{"compound": "Na3CaIn3Cl8", "space_group": "R-3m", "method": "DFT-r2SCAN", "E_g (r2SCAN, no SOC) [eV]": 2.61}
{"compound": "Pb3In2Br8", "space_group": "C2/m", "method": "DFT-r2SCAN", "E_g (r2SCAN, no SOC) [eV]": 2.50}
{"compound": "MgCdS2", "space_group": "R-3m", "method": "DFT-r2SCAN", "E_g (r2SCAN, no SOC) [eV]": 1.96}
{"compound": "Pb3UO6", "space_group": "Pnma", "method": "DFT-r2SCAN", "E_g (r2SCAN, no SOC) [eV]": 1.71}
{"compound": "GaZrF5", "space_group": "C2/c", "method": "DFT-r2SCAN", "E_g (r2SCAN, no SOC) [eV]": 3.77}
{"compound": "Cs3BAs2", "space_group": "C2/c", "method": "DFT-r2SCAN", "E_g (r2SCAN, no SOC) [eV]": 1.99, "observed": "Cs3BAs2 (monoclinic): band gap = 1.8 eV (single crystal)"}
{"compound": "Cs2H3AsSeO8", "space_group": "P-1", "method": "DFT-r2SCAN", "E_g (r2SCAN, no SOC) [eV]": 4.86}
{"compound": "Fr3LaF6", "space_group": "C2/m", "method": "DFT-r2SCAN", "E_g (r2SCAN, no SOC) [eV]": 5.96}
{"compound": "C17H17NO2S", "space_group": "P21", "method": "DFT-r2SCAN", "E_g (r2SCAN, no SOC) [eV]": 3.42}
{"compound": "double perovskite He2CaZrF6", "method": "DFT-r2SCAN", "E_g (r2SCAN, no SOC) [eV]": 7.69}
{"compound": "Al2Sn2S5", "space_group": "Pna21", "method": "DFT-r2SCAN", "E_g (r2SCAN, no SOC) [eV]": 2.06}
{"compound": "NaClF2", "space_group": "R-3m", "method": "DFT-r2SCAN", "E_g (r2SCAN, no SOC) [eV]": 2.79}
{"compound": "MgZn2Te3", "space_group": "Cc", "method": "DFT-r2SCAN", "E_g (r2SCAN, no SOC) [eV]": 2.21}
{"compound": "PbY2O4", "space_group": "Fd-3m", "method": "DFT-r2SCAN", "E_g (r2SCAN, no SOC) [eV]": 3.46}
{"compound": "LiScCoSb", "space_group": "F-43m", "method": "DFT-r2SCAN", "E_g (r2SCAN, no SOC) [eV]": 1.11}
{"compound": "Lu(OH)2Br", "space_group": "Pnma", "method": "DFT-r2SCAN", "E_g (r2SCAN, no SOC) [eV]": 4.59}
{"compound": "LiAlB14", "space_group": "Imma", "method": "DFT-r2SCAN", "E_g (r2SCAN, no SOC) [eV]": 1.44, "observed": "band gap = 1.82 eV (orthorhombic, single crystal, 300 K, indirect, optical absorption)"}
{"compound": "C13H12O3", "space_group": "P21", "method": "DFT-r2SCAN", "E_g (r2SCAN, no SOC) [eV]": 2.97}
{"compound": "Rb2TaNbO6", "space_group": "Fm-3m", "method": "DFT-r2SCAN", "E_g (r2SCAN, no SOC) [eV]": 2.14}
{"compound": "La2Ta3O8S2", "space_group": "Pnnm", "method": "DFT-r2SCAN", "E_g (r2SCAN, no SOC) [eV]": 1.17}
{"compound": "Al2Sn2Se5", "space_group": "C2/m", "method": "DFT-r2SCAN", "E_g (r2SCAN, no SOC) [eV]": 0.66}
{"compound": "LaBi3O4Cl4", "space_group": "Amm2", "method": "DFT-r2SCAN", "E_g (r2SCAN, no SOC) [eV]": 3.09}
{"compound": "Na3P4", "space_group": "R-3c", "method": "DFT-r2SCAN", "E_g (r2SCAN, no SOC) [eV]": 1.66}
{"compound": "Rb2KBiF6", "space_group": "Fm-3m", "method": "DFT-r2SCAN", "E_g (r2SCAN, no SOC) [eV]": 5.28}
{"compound": "RbTlSnBr4", "space_group": "I4mm", "method": "DFT-r2SCAN", "E_g (r2SCAN, no SOC) [eV]": 1.24}
{"compound": "BaSn3S6", "space_group": "P21/m", "method": "DFT-r2SCAN", "E_g (r2SCAN, no SOC) [eV]": 0.78}
{"compound": "Cs2HgSe2", "space_group": "Pbam", "method": "DFT-r2SCAN", "E_g (r2SCAN, no SOC) [eV]": 2.31, "observed": "optical gap = 3.0 eV (at an unstated temperature, by diffuse reflectance, on a powder)"}
{"compound": "C13H23N3O3", "space_group": "P1", "method": "DFT-r2SCAN", "E_g (r2SCAN, no SOC) [eV]": 4.99}
{"compound": "C13H11Cl2N3O3", "space_group": "P21", "method": "DFT-r2SCAN", "E_g (r2SCAN, no SOC) [eV]": 2.23}
{"compound": "C14H16N2O", "space_group": "P-1", "method": "DFT-r2SCAN", "E_g (r2SCAN, no SOC) [eV]": 2.55}
{"compound": "Cs3(B12H12)I", "space_group": "R-3m", "method": "DFT-r2SCAN", "E_g (r2SCAN, no SOC) [eV]": 5.12}
{"compound": "La2Ag2O2SeS", "space_group": "P4mm", "method": "DFT-r2SCAN", "E_g (r2SCAN, no SOC) [eV]": 1.70}